Formula & Space group & Case & Method & Remark & Result & experiment \\
\hline
delafossite LaCuO2 & R-3m & - & HSE06 & - & E$_{f}$ -2.4 eV per atom & - \\
PbCdF6 & P-31c & - & r2SCAN & - & calculated min. direct gap (incl. SOC) 3.07 eV & - \\
FeRuTe2Se2 & Pm & (110) surface, no spin & r2SCAN+rVV10 & - & surface formation energy 0.9 J m-2 & - \\
CaAu$_{4}$Al$_{8}$Si (calcium gold aluminum silicide) & I4/mmm & - & r2SCAN & - & calculated VBM–CBM gap 0.0 eV & - \\
Ac$_{2}$FePuO$_{8}$ (actinium iron plutonium oxide) & P-1 & - & r2SCAN+U & - & Fe–O nearest-neighbor distance 1.82 Å; Pu–O nearest-neighbor distance 1.86 Å; Ac–O nearest-neighbor distance 2.44 Å & - \\
MgGa$_{2}$S$_{4}$ (magnesium gallium sulfide) & I-42m & - & r2SCAN shifted to the HSE06 gap & - & direct optical absorption onset E$_{onset}$ at 1 μm⁻¹ 3.31 eV; calculated onset energy in excess of the band gap E$_{g}$ 0.10 eV; direct optical absorption onset E$_{onset}$ at 10 μm⁻¹ 4.50 eV; α at 589 nm (direct transitions only) 0.00 per μm; photovoltaic efficiency limit of a 0.5 μm film from direct optical transitions 2.0 % & - \\
LaTa$_{3}$O$_{9}$ (lanthanum tantalum oxide) & Pnma & Ti substitutional on Ta, site 4a at 0 0 0 & HSE06 & - & (−/2−) defect level above the top of the valence band 3.85 eV; (−/2−) defect level below the bottom of the conduction band 0.44 eV & - \\
CoRh$_{5}$ intermetallic & P4/mmm & - & r2SCAN & - & ρλ figure of merit along the worst transport axis 14.7 ×10⁻¹⁶ Ω m² & - \\
Ti$_{2}$FeGa intermetallic & P4/mmm & - & r2SCAN + SOC & - & Ti orbital moment for magnetization along the a axis -0.010 μ_B & - \\
Ba$_{4}$Bi$_{3}$ intermetallic & I-43d & (3 1 0) surface & r2SCAN & - & surface formation energy 0.5 J m-2 & - \\
BeAl$_{2}$S$_{4}$ (beryllium aluminum sulfide) & I-4 & - & r2SCAN & - & calculated VBM–CBM gap 3.4 eV & - \\
C12H8Br2CuN4Se2 & P-1 & - & r2SCAN+rVV10 & - & zz component of the Cu electric-field-gradient tensor in its principal axis system -6.41 ×10²¹ V/m²; η$_{Q}$(Cu) 0.15; magnitude of the Cu quadrupole coupling constant 34.1 MHz; frequency of the uppermost Cu NQR line 17.1 MHz & - \\
KInSe2 & C2/c & - & r2SCAN+rVV10 & - & elastic tensor component C$_{46}$ -0.4 GPa & - \\
Ti2Mn3Ga & P63/mmc & - & r2SCAN & - & lightness in the CIE L*a*b* color space 79; a* 0.00; yellowness (b*) 3; CIELAB chroma C* 3 & - \\
Fe$_{15}$ScO$_{24}$ (iron scandium oxide) & R-3 & - & r2SCAN+U & - & shear modulus of elasticity 83 GPa; tensile modulus 219 GPa & - \\
BaAu2SiS4 & I222 & holes & r2SCAN + SOC & - & Seebeck coefficient at 900 K and a carrier concentration of 1e+18 cm⁻³ 562 μV/K; Seebeck coefficient at 900 K and a carrier concentration of 1e+19 cm⁻³ 366 μV/K; Seebeck coefficient at 900 K and a carrier concentration of 1e+20 cm⁻³ 179 μV/K; Seebeck coefficient at 900 K and a carrier concentration of 1e+21 cm⁻³ 51 μV/K & - \\
lizardite (Mg$_{3}$Si$_{2}$O$_{5}$(OH)$_{4}$) & P31m & - & r2SCAN and r2SCAN+rVV10 & - & highest polar longitudinal optical phonon frequency 3851 1/cm & - \\
ZrCuAu intermetallic & P-6m2 & - & r2SCAN & - & orbital-resolved DOS at E$_{F}$ for Zr 4d (eV⁻¹ per Zr atom) 1.16; orbital-resolved DOS at E$_{F}$ for Cu 3d (eV⁻¹ per Cu atom) 0.076; orbital-resolved DOS at E$_{F}$ for Au 5d (eV⁻¹ per Au atom) 0.075 & - \\
BiCu$_{6}$Se$_{6}$ (bismuth copper selenide) & Pnma & - & r2SCAN & - & mean Bi Bader volume 25.4 Å3; mean Cu Bader volume 13.7 Å3; mean Se Bader volume 25.3 Å3 & - \\
CrAu$_{8}$Ga$_{2}$ intermetallic & C2/m & - & r2SCAN & - & DOS at the Fermi level 0.28 per eV per atom & - \\
spinel CdCr2S4 & Fd-3m & - & r2SCAN & - & compression modulus 89 GPa & - \\
L12 CoPt$_{3}$ & - & - & RPBE & in its own antiferromagnetic order & net magnetic moment μ 0.0 Bohr magnetons per atom & saturation moment per atom 0.7 μB \\
Sc$_{4}$NiRh$_{2}$Pd intermetallic & R-3m & - & r2SCAN & - & interband imaginary permittivity ε″ at 3 eV 7.6; interband imaginary permittivity ε″ at 5 eV 13 & - \\
WNi4Pd & F-43m & - & r2SCAN & - & plasma energy ħω_p 3.29 eV; RMS Fermi velocity 2.50 ×10⁵ m/s; interconnect figure of merit ρλ 12.0 ×10⁻¹⁶ Ω m²; transport spin polarization P$_{t}$ 5 % & - \\
Ga2AlPS3 & Cm & - & MACE-MPA-0 (machine-learned potential) & - & lowest Γ-point phonon frequency excluding acoustic modes (imaginary reported as negative) 75.19 1/cm & - \\
HfCoPtZn & F-43m & - & r2SCAN & - & net magnetic moment μ 0.0 Bohr magnetons per atom & - \\
La$_{4}$AuSn$_{8}$ intermetallic & Pmm2 & - & r2SCAN & - & compression modulus 58 GPa & - \\
CsRbPdSe$_{2}$ (cesium rubidium palladium selenide) & Imm2 & - & HSE06 & - & calculated minimum direct band gap 2.46 eV; calculated E$_{g}$^SOC 1.80 eV & - \\
Y$_{5}$GaS$_{9}$ (yttrium gallium sulfide) & P-1 & (0 1 0) surface, Y termination above Ga, from the bulk band edges & HSE06 & - & valence band maximum below the vacuum level 5.2 eV & - \\
HfSn$_{2}$PtS$_{8}$ (hafnium tin platinum sulfide) & C2/m & - & LDA & - & effective mass of electrons 0.50 m_e & - \\
VFe$_{2}$Ir intermetallic & P4/mmm & - & r2SCAN & - & ρλ figure of merit along the worst transport axis 9.95 ×10⁻¹⁶ Ω m²; transport spin polarization P$_{t}$ -48 % & - \\
Cu$_{2}$HgSiSe$_{3}$S & Cm & - & r2SCAN+rVV10 & - & E$_{f}$ -0.4 eV per atom & - \\